r2SCAN meta-GGA gives Ca$_3$MnN$_3$ [Cmcm, no. 63] a constant-volume heat capacity (Cv, 50 K) of 16.1 J/(mol K), a constant-volume heat capacity (Cv, 100 K) of 60.9 J/(mol K), a constant-volume heat capacity (Cv, 200 K) of 116.2 J/(mol K), a constant-volume heat capacity (Cv, 298 K) of 140.0 J/(mol K), a constant-volume heat capacity (Cv, 600 K) of 163.8 J/(mol K) and a constant-volume heat capacity (Cv, 1000 K) of 170.8 J/(mol K).

r²SCAN+rVV10 gives amorphous C66H34 at 1.743 g/cm³ (remark: a learned potential made the glass) a S$_{vib}$ at T = 300 K of 0.707 k_B per atom and a zero-point energy per atom of 213 meV atom⁻¹.

r2SCAN meta-GGA gives CaCo$_4$Sn$_6$ [I-42m, no. 121] a formation energy relative to the convex hull of 42 meV atom⁻¹, a cohesive energy (E$_{coh}$) of 3.79 eV per atom, a total density of states (TDOS) at E$_F$ of 0.42 per eV per atom, an unrenormalized Sommerfeld coefficient γ$_0$ of 10.8 mJ/(mol K²), a crystal density of 7.92 g/cm³ and a SOC-corrected formation energy of -0.107 eV per atom.

r2SCAN meta-GGA gives Na2PtO2 [Immm] a constant-volume heat capacity (Cv, 50 K) of 19.5 J/(mol K), a constant-volume heat capacity (Cv, 100 K) of 50.5 J/(mol K), a constant-volume heat capacity (Cv, 200 K) of 86.5 J/(mol K), a constant-volume heat capacity (Cv, 298 K) of 103.0 J/(mol K), a constant-volume heat capacity (Cv, 600 K) of 118.5 J/(mol K) and a constant-volume heat capacity (Cv, 1000 K) of 122.5 J/(mol K).

r²SCAN+rVV10 predicts that K3U3VSe8 [R-3m] has a formation energy relative to the convex hull of 24 meV atom⁻¹, a cohesive energy (E$_{coh}$) of 4.67 eV per atom, a total density of states (TDOS) at E$_F$ of 0.24 per eV per atom, an unrenormalized Sommerfeld coefficient γ$_0$ of 8.5 mJ/(mol K²), a crystal density of 5.59 g/cm³ and a SOC-corrected formation energy of -1.511 eV per atom.

r2SCAN meta-GGA predicts that YbCu$_2$ [Imma, no. 74] has a phonon entropy at 50 K of 17.4 J/(mol K), a phonon entropy at 100 K of 49.5 J/(mol K), a phonon entropy at 200 K of 94.8 J/(mol K), a phonon entropy at 298 K of 123.3 J/(mol K), a phonon entropy at 600 K of 174.6 J/(mol K) and a phonon entropy at 1000 K of 212.7 J/(mol K).

r2SCAN meta-GGA predicts that Y$_6$Ni$_2$In [Immm, no. 71] has a formation energy relative to the convex hull of 7 meV atom⁻¹, a cohesive energy (E$_{coh}$) of 4.40 eV per atom, a total density of states (TDOS) at E$_F$ of 0.83 per eV per atom, an unrenormalized Sommerfeld coefficient γ$_0$ of 17.55 mJ/(mol K²) and a crystal density of 5.49 g/cm³.

r2SCAN meta-GGA gives BeCdGe$_2$P$_4$ [I-4, no. 82] a phonon entropy at 50 K of 17.6 J/(mol K), a phonon entropy at 100 K of 56.0 J/(mol K), a phonon entropy at 200 K of 133.6 J/(mol K), a phonon entropy at 298 K of 196.8 J/(mol K), a phonon entropy at 600 K of 324.0 J/(mol K) and a phonon entropy at 1000 K of 423.2 J/(mol K).

r²SCAN+rVV10 predicts that KAuPaTe$_4$ [P2$_1$/m, no. 11] has a formation energy relative to the convex hull of 39 meV atom⁻¹, a cohesive energy (E$_{coh}$) of 3.87 eV per atom, a total density of states (TDOS) at E$_F$ of 0.22 per eV per atom, an unrenormalized Sommerfeld coefficient γ$_0$ of 3.57 mJ/(mol K²), a crystal density of 7.44 g/cm³ and a SOC-corrected formation energy of -0.796 eV per atom.

DFT (PBEsol) gives NbMo$_3$ [P4/mmm, no. 123] an entropy S at T = 298.15 K of 113.88 J/(mol K).

PBEsol+DMFT gives PdTe (palladium monotelluride) [Fm-3m, no. 225] a Sommerfeld coefficient γ of 3.000 mJ/(mol K²). Experiment gives PdTe (P63/mmc) a Sommerfeld coefficient of 6.3 mJ/(mol K²) (below 10 K, from the heat capacity, on a polycrystal).

r²SCAN+rVV10 gives ZrSeS2 [P21/m] a phonon entropy at 50 K of 9.6 J/(mol K), a phonon entropy at 100 K of 34.8 J/(mol K), a phonon entropy at 200 K of 82.4 J/(mol K), a phonon entropy at 298 K of 116.8 J/(mol K), a phonon entropy at 600 K of 182.8 J/(mol K) and a phonon entropy at 1000 K of 232.8 J/(mol K).

PBEsol+DMFT gives TiTe$_2$ (titanium ditelluride) [P6$_3$mc, no. 186] a Sommerfeld coefficient γ of 4.614 mJ/(mol K²).

r2SCAN meta-GGA predicts that Dy$_6$Zn$_{23}$ [Fm-3m, no. 225] has a formation energy relative to the convex hull of 18 meV atom⁻¹, a total density of states (TDOS) at E$_F$ of 0.31 per eV per atom, an unrenormalized Sommerfeld coefficient γ$_0$ of 21.5 mJ/(mol K²) and a crystal density of 8.37 g/cm³.

r2SCAN meta-GGA predicts that Ba$_4$MgIn$_3$ [P4/mmm, no. 123] has a formation energy relative to the convex hull of 62 meV atom⁻¹, a cohesive energy (E$_{coh}$) of 2.55 eV per atom, a total density of states (TDOS) at E$_F$ of 0.60 per eV per atom, an unrenormalized Sommerfeld coefficient γ$_0$ of 11.28 mJ/(mol K²) and a crystal density of 4.82 g/cm³.

PBEsol+DMFT gives the NiVO$_4$(001) surface [C2/m, no. 12] (18.0 Å thick film) a Sommerfeld coefficient γ of 13.470 mJ/(mol K²).

PBEsol+DMFT predicts that W$_7$Ni [I4/mmm, no. 139] has a Sommerfeld coefficient γ of 9.416 mJ/(mol K²).

r2SCAN meta-GGA predicts that Ni5Ir4Si4 [I4/m] has a formation energy relative to the convex hull of 95 meV atom⁻¹, a cohesive energy (E$_{coh}$) of 5.86 eV per atom, a total density of states (TDOS) at E$_F$ of 0.58 per eV per atom, an unrenormalized Sommerfeld coefficient γ$_0$ of 17.8 mJ/(mol K²), a crystal density of 12.54 g/cm³ and a SOC-corrected formation energy of -0.432 eV per atom.

r2SCAN meta-GGA predicts that MgNiSi$_2$ [P2$_1$/m, no. 11] has a formation energy relative to the convex hull of 35 meV atom⁻¹, a cohesive energy (E$_{coh}$) of 4.23 eV per atom, a total density of states (TDOS) at E$_F$ of 0.28 per eV per atom, an unrenormalized Sommerfeld coefficient γ$_0$ of 2.64 mJ/(mol K²) and a crystal density of 3.92 g/cm³.

r²SCAN+U+rVV10 predicts that Li$_3$Mn$_2$Br$_8$ [C2/m, no. 12] has a formation energy relative to the convex hull of 109 meV atom⁻¹, a total density of states (TDOS) at E$_F$ of 0.56 per eV per atom, an unrenormalized Sommerfeld coefficient γ$_0$ of 17.2 mJ/(mol K²) and a crystal density of 3.74 g/cm³.

r²SCAN+rVV10 predicts that Sr$_2$RhGa [R3m, no. 160] has a formation energy relative to the convex hull of 17 meV atom⁻¹, a cohesive energy (E$_{coh}$) of 3.68 eV per atom, a total density of states (TDOS) at E$_F$ of 0.67 per eV per atom, an unrenormalized Sommerfeld coefficient γ$_0$ of 6.28 mJ/(mol K²) and a crystal density of 4.46 g/cm³.

PBEsol+DMFT gives A15 Nb$_3$Au a Sommerfeld coefficient γ of 20.760 mJ/(mol K²). When it is measured, the Sommerfeld coefficient is 22.84 mJ/(mol K²) (A15).

r2SCAN meta-GGA gives Mg$_3$Au$_4$Ga$_2$ [C2/m, no. 12] a formation energy relative to the convex hull of 33 meV atom⁻¹, a cohesive energy (E$_{coh}$) of 3.17 eV per atom, a total density of states (TDOS) at E$_F$ of 0.27 per eV per atom, an unrenormalized Sommerfeld coefficient γ$_0$ of 5.67 mJ/(mol K²), a crystal density of 10.22 g/cm³ and a SOC-corrected formation energy of -0.461 eV per atom.

r2SCAN meta-GGA predicts that SrCa$_6$Rh [C2/c, no. 15] has a formation energy relative to the convex hull of 14 meV atom⁻¹, a cohesive energy (E$_{coh}$) of 2.62 eV per atom, a total density of states (TDOS) at E$_F$ of 0.69 per eV per atom, an unrenormalized Sommerfeld coefficient γ$_0$ of 12.96 mJ/(mol K²) and a crystal density of 2.22 g/cm³.